r2SCAN run on orthorhombic NbSb (#63) finished: ε″ (interband, 0.5 eV) = 71, ε″ (interband, 0.75 eV) = 38, ε″ (interband, 1 eV) = 29, ε″ (interband, 1.25 eV) = 28, ε″ (interband, 1.5 eV) = 24, ε″ (interband, 2 eV) = 22
r2SCAN run on rhombohedral Y3Ni2 (#148) finished: number of electrons per f.u. not assigned to any atom = 0.09
PBEsol run on monoclinic VPO5 (oxovanadium(V) phosphate) (#15) finished: bulk modulus = 79 GPa
r2SCAN run on CaPt2Si4 (Pnma) finished: Ca 3d contribution to N(E_F) in states per eV per Ca atom = 0.059, Pt 5d contribution to N(E_F) in states per eV per Pt atom = 0.050, Si 3p contribution to N(E_F) in states per eV per Si atom = 0.075
r2SCAN run on rhombohedral Ti3TaC2 (#166) finished: reflectance at a wavelength of 450 nm = 43 %, reflectance at a wavelength of 550 nm = 48 %, reflectance at a wavelength of 633 nm = 52 %, reflectance at a wavelength of 650 nm = 52 %
r2SCAN+rVV10 run on Sb2S3(100) covered by MoSi2(110) finished: shortest interfacial contact distance = 2.22 Å, potential step due to the interface dipole = -0.55 eV
r2SCAN+rVV10 with HSE06 band edges run on AlAs(110)/HoNiSb(110) heterojunction (remark: 4f levels left out) finished: VBO (AlAs − HoNiSb) = -0.77 eV, CBO (AlAs − HoNiSb) = 0.79 eV
r2SCAN with HSE06 band edges run on rhombohedral BeS (beryllium monosulfide) (#160), Be self-interstitial (remark: further charges may be stable) finished: no. of unpaired e⁻ (charge +2) = 0.00, no. of unpaired e⁻ (charge +1) = 1, no. of unpaired e⁻ (charge 0) = 0.00
r2SCAN run on tetragonal TiAu2Zn (#123) finished: single-crystal elastic constant C11 = 183 GPa, single-crystal elastic constant C12 = 117 GPa, single-crystal elastic constant C13 = 126 GPa, single-crystal elastic constant C33 = 172 GPa, single-crystal elastic constant C44 = 72.0 GPa, single-crystal elastic constant C66 = 58.1 GPa
r2SCAN run on orthorhombic CdZnS2 (#26) finished: electron polaron coupling constant α = 0.565, polaron binding energy for electrons = 22 meV, electron polaron effective mass = 0.20 m_e, hole Fröhlich parameter α_h = 1.22, E_b (hole polaron) = 48 meV, averaged LO-phonon energy E_LO = 38 meV
PBEsol run on orthorhombic Sc2S2Te (#71) finished: S-wave velocity of the polycrystalline material = 2.888 km s⁻¹, Debye characteristic temperature from elastic data = 330.6 K
r2SCAN+SOC run on trigonal PbInIO6 (#149) finished: hole-band spin splitting = 4 meV, CB spin splitting = 15 meV, linear spin-splitting coefficient of the conduction band = 0.31 eV Å
r2SCAN run on tetragonal Sc2CuGa8 (#123), F in an interstitial position finished: binding energy of an extra fluorine atom to the host lattice = 2.42 eV, V(host + one F atom) − V(host) = 4.9 Å3, change in total magnetization of the cell upon insertion of one F atom = 0.00 Bohr magnetons
PBEsol run on AgAuSe2 (C2/m) finished: minimum optical phonon frequency ω_min at the Γ point (imaginary modes negative) = 47.55 1/cm
r2SCAN+rVV10 run on AgSc2O2(PO4) (P2/m) finished: E_f = -2.8 eV/atom
B3LYP run on rock-salt manganous sulfide finished: volume = 18 Å3/atom; vs measured: volume = 17.82 Å³/atom (diffraction)
r2SCAN+U run on rhombohedral K3Ce3PuO8 (#166) finished: E_f = -3.1 eV/atom
r2SCAN run on monoclinic Ti3O3N2 (#8) finished: electron polaron coupling constant α = 2.04, polaron binding energy for electrons = 184 meV, hole Fröhlich parameter α_h = 1.60, E_b (hole polaron) = 146 meV
r2SCAN run on tetragonal YSc2Sn (#123) finished: Sn 5p PDOS per atom integrated over occupied states = 3.4, tin 5p band centre (filled states only, Fermi level at zero) = -2.51 eV
r2SCAN run on trigonal Eu2H3Br (#164), evaluated at temperature T = 300 K finished: third-order anharmonic force in classically sampled thermal configurations as a percent of the harmonic force = 19, four-phonon percentage of the total scattering rate of heat-carrying phonons = 25, percentage of κ_lat carried by phonon coherences = 5
r2SCAN run on orthorhombic CaMgCu2 (#62) finished: real permittivity ε′ at 633 nm = -16, imaginary permittivity ε″ at 633 nm = 8.8
HISS run on tetragonal CuMg2GaS4 (#82) finished: volume = 21 Å3/atom
r2SCAN run on orthorhombic Mn3Fe3Ga2 (#47) finished: E_f = -0.1 eV/atom
r2SCAN run on tetragonal Ni12PtGa3 (#123) finished: unscreened plasma frequency = 3.65 eV, v_F,rms = 2.65 ×10⁵ m/s, electrical resistivity times electron MFP = 13.3 ×10⁻¹⁶ Ω m², min. plasma freq. = 3.06 eV, ω_p,max = 3.92 eV, resistivity × MFP along the best axis = 11.3 ×10⁻¹⁶ Ω m²